r2SCAN+D4 gives VO(OH)2 [Ima2] a volume of 8.3 Å³/atom. r2SCAN+rVV10 predicts that Ag2CdIn2S5 [P3m1] has a computed band gap of 0.00 eV. r2SCAN+rVV10 gives Na3ThCl6F [P6_3mc] a net moment of 0.00 μB/atom. DFT (PBE) predicts that Sr2TiSnO6 [P4/mmm] has a volume of 13.2 Å³/atom. PBEsol+DMFT at 600 K with a fixed double counting, paramagnetic gives tetragonal BaCoS2 [P4/nmm] (double counting: fixed, kelvin: 600) a paramagnet's gap by DMFT of 0.0 eV, a mass enhancement by DMFT of 2.9, an electronic heat capacity coefficient γ by DMFT, per formula unit of 21.4 mJ/(mol K²), a paramagnet's largest lasting local moment along one axis by DMFT of 1.2 μB and a largest instantaneous local moment along one axis by DMFT of 1.77 μB. DFT (PBEsol) gives hexagonal TaB2 (applied [1-100]–[0001] shear of +3.6%) a lowest optical phonon at the zone centre (negative if imaginary) of 395.6 cm⁻¹, an electron-phonon coupling constant λ of 0.895 and an electrons' mean free path at 300 K of 6.439 nm. DFT (PBE) gives Ti3O [P312] a density of states within about 0.4 eV of the Fermi level of 0.631 states/eV per atom. DFT (PBE) gives CO2 [P6_222] a volume of 8.3 Å³/atom. Experiment gives CO2 (Pa-3) a volume of 14.82 Å³/atom (150 K, diffraction). r2SCAN meta-GGA gives CaC2-I [I4/mmm] (uniaxial strain ε = -1.5% along [110]) a volume of 15.8 Å³/atom. As measured, unstrained CaC2 (P-1) has a volume of 16.32 Å³/atom (diffraction). DFT (PBEsol) gives GaAlN2 [R3m] (-0.8% biaxial strain in the (0001) plane) a hole mass (harmonic mean over directions) of 0.495 m_e, a shear modulus (Hill average) of 111.5 GPa, a Young's modulus (Hill average) of 283.3 GPa, an elastic constant C11 of 396.1 GPa and an elastic constant C12 of 132.5 GPa. MACE-MPA-0+D3(BJ) (machine-learned potential) gives a sheet of Bi3SbTe6 [Cm] (1 layer) a cleavage energy of 0.49 J/m2. r2SCAN meta-GGA gives beta-PbO2 a computed band gap of 0.00 eV. Experiment gives it an optical gap of 1.7 eV (β).